First-principles data

Q: What does HSE06+D3(BJ) give for CH3SiNO [Pnma] (at 6 GPa)?
A: The lowest optical phonon frequency at Γ (imaginary shown as negative) is 81.98 cm⁻¹.

Q: What does DD-RSH-CAM give for a vacant O site in W2BaTeO9 [P21, monoclinic] (on the 2a site, fractional coordinates 0.21, 0.68, 0.06)?
A: The (+2/+1) double donor level above the valence band is 3.92 eV, the (+2/+1) double donor level below the conduction band is 1.85 eV, the (+1/0) donor level above the valence band is 4.42 eV, the (+1/0) donor level below the conduction band is 1.35 eV, the (0/-1) acceptor level above the valence band is 4.73 eV and the (0/-1) acceptor level below the conduction band is 1.04 eV.

Task: estimate the r²SCAN result for ordered BaGa0.5Al1.5 [Pmm2, orthorhombic].
Answer: incompressibility 39 GPa

Task: estimate the r²SCAN result for PtGdSbO6 [P312, trigonal].
Answer: 5s-projected electron count per Sb site in the occupied bands 0.7, occupied Sb 5s band center relative to the valence band maximum -8.27 eV, 5p-projected electron count per Sb site in the occupied bands 1.0, occupied Sb 5p band center relative to the valence band maximum -5.31 eV, 2p-projected electron count per O site in the occupied bands 4.9 and occupied O 2p band center relative to the valence band maximum -3.30 eV

Task: estimate the r²SCAN+rVV10 shifted to the HSE06 gap result for Sr2CaSnTe4 [P2/m].
Answer: long-wavelength index of refraction 2.79, high-frequency dielectric constant 7.76, real part of the complex refractive index at 589 nm 3.19, long-wavelength refractive-index anisotropy 0.063, Δn at 589 nm 0.144 and direct absorption edge (α = 1 μm⁻¹) 2.46 eV

Q: What does SevenNet-l3i5 (machine-learned potential) give for Al4Pt9Ir3 [Amm2, orthorhombic] (remark: without LO-TO splitting)?
A: The highest-frequency Γ mode without LO–TO splitting is 348 cm⁻¹.

Q: What does r²SCAN give for ordered Sc3As0.5P1.5 [P21/m, monoclinic]?
A: The scandium 3d density of states at the Fermi energy per eV per scandium atom is 0.87, the arsenic 4s density of states at the Fermi energy per eV per arsenic atom is 0.005, the arsenic 4p density of states at the Fermi energy per eV per arsenic atom is 0.037 and the phosphorus 3p density of states at the Fermi energy per eV per phosphorus atom is 0.046.

Q: What does r²SCAN+SOC give for InAgBaSe3 [P21/m, monoclinic] (remark: The undoped crystal's own electrons and holes change the coefficient by 10 μV/K or more up to 10¹⁸ per cm³ at 900 K, and the second set's often at heavier doping and lower temperature too. Those values hang on the gap, and on giving electrons and holes the same relaxation time. r2SCAN usually makes a gap too narrow. HSE06 gives these bands a gap of 1.30 eV)?
A: The undoped Seebeck coefficient along the best-conducting direction at 600 K is -236 uV/K, the undoped Seebeck coefficient along the best-conducting direction at 900 K is -148 uV/K, the 600 K undoped thermopower along the axis of second-highest σ is -775 uV/K, the 900 K undoped thermopower along the axis of second-highest σ is -563 uV/K, the undoped Seebeck coefficient along the third-best conducting direction at 600 K is -726 uV/K and the undoped Seebeck coefficient along the third-best conducting direction at 900 K is -480 uV/K.

Task: estimate the r²SCAN result for Ti2VPt9 [P4/mmm].
Answer: DOS at E_F with SOC 0.43 per eV per atom and cohesive energy with SOC 5.79 eV atom⁻¹

Q: What does r²SCAN+U give for VSr3Si2O8 [P-3m1, trigonal]?
A: The energy offset ΔE to the next same-spin valence band is 0.04 eV.

Task: estimate the DFT-LDA result for a (100)-cut slab of Pb2Pd (~14 Å thick, outermost Pb replaced by Sn) (remark: doubtful).
Answer: N(E) within ~0.2 eV of E_F 0.595 states/eV per atom

Q: What does r²SCAN give for Zn3Pd4Ti2 [C2/m, monoclinic]?
A: The σ_abs/V for a small spherical nanoparticle in water at λ = 400–700 nm is 12 μm²/μm³ and the σ_abs/V for a small spherical nanoparticle in water at λ = 700–1350 nm is 4.2 μm²/μm³.

Q: What does the study of doping limits (r²SCAN, against HSE06's band edges) give for Ca3Al2N4 [C2/c]?
A: The CBM energy minus n-type Fermi-level pinning energy is 0.72 eV and the p-type Fermi level limit above E_v is 0.36 eV.

When unstrained Ta2O5 (Amm2) is measured, the band gap is 4.0 eV (powder, diffuse reflectance).
Q: What does DD-RSH-CAM give for tantalum pentoxide (Ta2O5) [Cmmm, orthorhombic] (biaxially strained by +2.4% in the (010) plane)?
A: The calculated minimum direct energy gap is 4.689 eV.

Task: estimate the r²SCAN with HSE06 band edges result for a vacant F site in barium hexafluorotitanate (BaTiF6) [R-3m, rhombohedral] (at the allowed chemical potentials that minimize its formation energy).
Answer: defect formation energy ΔH_D,q (q = +1, E_F = E_V) -4.63 eV and defect formation energy ΔH_D,q (q = 0, E_F = E_V) 0.98 eV

Task: estimate the r²SCAN result for Au3Ir2Ti3 [P-62m, hexagonal].
Answer: density of electronic states at ε_F 0.64 per eV per atom